According to hybrid DFT (HSE06), AgV2Te4 in I41/amd has a theoretical energy gap of 0.00 eV. At the r2SCAN+rVV10 level, HfRh3 in Pm-3m shows a cohesive energy E$_{coh}$ of 6.82 eV per atom. According to DFT (r2SCAN), LaPd$_2$Sr in P2$_1$/m, no. 11 has an elastic constant C$_{44}$ of 23.9 GPa, an elastic constant C$_{55}$ of 19.5 GPa, an elastic constant C$_{66}$ of 28.5 GPa, an elastic constant C$_{15}$ of -0.5 GPa, an elastic constant C$_{25}$ of -0.1 GPa and an elastic constant C$_{35}$ of -2.3 GPa. According to hybrid DFT (HSE06), rock-salt baria in Fm$\bar{3}$m, no. 225 has a conduction-band effective mass of 0.49 m₀. As measured, BaO (phase not stated) has an electron mass of 0.59 m_e (600 K, Hall mobility). At the PBEsol+SOC level, the (010) face of Pd$_5$V in Cmmm, no. 65 (5.7 Å film) shows a workfunction of 4.71 eV. According to MACE-MPA-0 (machine-learned potential), ScNi4Pt in Cmmm has a Hill-averaged shear modulus G$_H$ of 74.11 GPa, an E$_{VRH}$ of 193.5 GPa, a highest Γ-point phonon frequency of the simulation cell of 323.5 cm-1, an isotropic Poisson ratio (VRH) of 0.306, a speed of sound (longitudinal, polycrystalline) of 5.283 km/s and a S-wave velocity of the polycrystalline material of 2.795 km/s. At the DFT (r2SCAN) level, half-Heusler yttrium palladium bismuthide shows a magnetization M of 0.00 Bohr magnetons per atom. According to DFT (r2SCAN), AgGaLaY in F$\bar{4}$3m, no. 216 has an enthalpy of formation of -0.47 eV per atom. According to r2SCAN+rVV10, PY$_2$ in R$\bar{3}$m, no. 166 has an enthalpy of formation of -1.19 eV per atom. According to DFT (r2SCAN), AlFe$_2$Mn in P4/mmm, no. 123 has a Mn magnetic moment of 3.57 μB. According to DFT (r2SCAN), Sc2Hf2Rh3 in R-3m (remark: metallic, and in good metals electrons carry most of the heat) has a Pugh's ratio B/G of 2.27, a longitudinal wave velocity of 4.71 km/s, a speed of sound (transverse waves) of 2.48 km/s, an average sound speed v$_{avg}$ of 2.77 km/s, a Debye temperature θ$_D$ of 310 K and a minimal lattice thermal conductivity (k$_{min}$) of 0.76 W m-1 K-1. According to r2SCAN and HSE06, CuIrO$_6$Sr in C2, no. 5 has an elastic constant C$_{11}$ of 164 GPa, an elastic constant C$_{12}$ of 76.9 GPa, an elastic constant C$_{13}$ of 61.0 GPa, an elastic constant C$_{22}$ of 177 GPa, an elastic constant C$_{23}$ of 54.7 GPa and an elastic constant C$_{33}$ of 99.1 GPa. According to hybrid DFT (HSE06), NdUBr6 in Amm2 (remark: 4f levels left out) has a theoretical smallest valence-to-conduction band separation at the same k-point of 1.76 eV. At the DFT (r2SCAN) level, Ga$_2$NiRuY in I$\bar{4}$m2, no. 119 shows a σ$_{abs}$/V for a small spherical nanoparticle in water at λ = 400–700 nm of 21 μm²/μm³ and a σ$_{abs}$/V for a small spherical nanoparticle in water at λ = 700–1350 nm of 5.7 μm²/μm³. At the DFT (r2SCAN) level, Mg$_{11}$SrZn in C2/m, no. 12 shows an elastic constant C$_{11}$ of 70.4 GPa, an elastic constant C$_{12}$ of 19.9 GPa, an elastic constant C$_{13}$ of 19.6 GPa, an elastic constant C$_{22}$ of 71.2 GPa, an elastic constant C$_{23}$ of 24.8 GPa and an elastic constant C$_{33}$ of 67.4 GPa. According to DFT (r2SCAN), wurtzite-derived beryllium silicon nitride (partner: Ag(111)) has a W$_{adh}$ with Ag(111) (DFT, r²SCAN) of 0.66 J/m2, a wetting ratio W$_{ad}$/2γ with Ag(111) (r²SCAN) of 0.36 and a specific interfacial energy in contact with silver (111) using the r2SCAN functional of 2.82 J/m2. At the HSE06 with spin-orbit coupling level, Ge$_2$Te$_3$ in P$\bar{3}$1m, no. 162 shows a HSE06 band gap reduction due to spin-orbit coupling of 0.00 eV and a non-SOC HSE06 bandgap of 0.00 eV. At the DFT (r2SCAN) level, TiAl2 in Cmmm (at 1.5 GPa) shows an a-axis lattice constant of 3.898 Å, a length of lattice vector b of 12.03 Å, a c of 3.973 Å, a crystal density of 3.631 g cm⁻³, a mean NN distance of 2.711 Å and a shortest center-to-vertex distance in the Ti coordination polyhedron of 2.709 Å. As measured, TiAl2 (Cmmm) has a = 3.959, b = 12.094 Å (diffraction, on the paper's own axes). As measured, TiAl2 (I41/amd) at ambient pressure has a density of 3.512 g/cm³ (X-ray density). At the DFT (r2SCAN) level, the (10$\bar{1}$7) face of Fe$_9$Si in R$\bar{3}$m, no. 166 shows a surface energy per unit area of 2.49 J/m2. According to DFT (r2SCAN), SrB2C2 in I4/mcm has a theoretical energy gap of 0.56 eV. At the DFT (r2SCAN) level, BaBiLaO$_4$ in Imma, no. 74 shows a mean Bader charge on barium atoms of 1.55 e, a mean Bader charge on lanthanum atoms of 2.09 e, a mean Bader charge on bismuth atoms of 1.84 e and a mean Bader charge on oxygen atoms of -1.37 e. According to DFT (r2SCAN), Ca$_2$Ge$_2$Sn in P4/mbm, no. 127 has an EFG V$_{zz}$ (Ge) of -11.2 ×10²¹ V/m², an EFG asymmetry (Ge) of 0.34, an unsigned quadrupole coupling constant (QCC) of Ge of 53.2 MHz and a highest pure quadrupole resonance frequency of germanium of 8.78 MHz. At the DFT (r2SCAN) level, the 99Ru Mössbauer spectrum of Co$_5$Mn$_6$Ru in Immm, no. 71 shows a δ(Ru) relative to metallic Ru of 0.14 mm/s, an eQV_zz(Ru) of 0.08 mm/s, an EFG V$_{zz}$ (Ru) of 1.04 ×10²¹ V/m² and an EFG asymmetry (Ru) of 0.29. According to DFT (r2SCAN), Ge$_2$Mg$_2$Ni$_3$ in Pmma, no. 51 has a reflectivity at 450 nm of 44 %, a reflectivity at 550 nm of 53 %, a reflectivity at 633 nm of 58 % and a reflectivity at 650 nm of 59 %. According to r2SCAN+rVV10, rhombohedral Bi$_2$Te$_3$ (0001) covered by hexagonal V$_2$AlC (0001) (remark: this method failed a lab check: work of separation) has a work of separation of 2.50 J/m2. According to DFT (r2SCAN), Ag$_3$Au$_8$Sr in R3m, no. 160 has a mean Bader charge on strontium atoms of 1.46 e, a mean Bader charge on silver atoms of 0.21 e and a mean Bader charge on gold atoms of -0.26 e. At the DFT (r2SCAN) level, Al$_3$Sr$_3$Zn$_8$ in Immm, no. 71 shows a real part of the dielectric function at 633 nm of -13 and an Im(ε) at 633 nm of 23. At the r2SCAN shifted to the HSE06 gap level, AcNF in C2/m shows a refractive index in the long-wavelength limit of 2.22, an optical permittivity ε$_{opt}$ of 4.92, a n at 589 nm of 2.38, an optical anisotropy Δn in the long-wavelength limit of 0.207, a refractive-index anisotropy at 589 nm of 0.344 and a photon energy at which the direct absorption coefficient reaches 1 μm⁻¹ of 1.77 eV. At the hybrid DFT (HSE06) level, UBr3F in C2/m shows a theoretical energy gap of 3.03 eV. At the DFT (r2SCAN) level, Heusler GaNbRu$_2$ (remark: without LO-TO splitting) shows a top zone-centre optical mode of 240 cm-1. At the DFT (r2SCAN) level, F$_5$LaSn in C2/c, no. 15 shows an E$_{hull}$ of 151 meV per atom, a cohesive energy of 5.11 eV per atom, a crystal density of 3.93 g cm⁻³ and a ΔH$_f$ (incl. SOC) of -3.452 eV per atom. At the r2SCAN+U level, FeIn2TeO8 in Cmmm shows an EFG V$_{zz}$ (Fe) of -5.67 ×10²¹ V/m², an EFG asymmetry (Fe) of 0.54, an EFG V$_{zz}$ (In) of 4.82 ×10²¹ V/m², an EFG asymmetry (In) of 0.21, an unsigned quadrupole coupling constant (QCC) of In of 89.9 MHz and a highest pure quadrupole resonance frequency of indium of 14.9 MHz.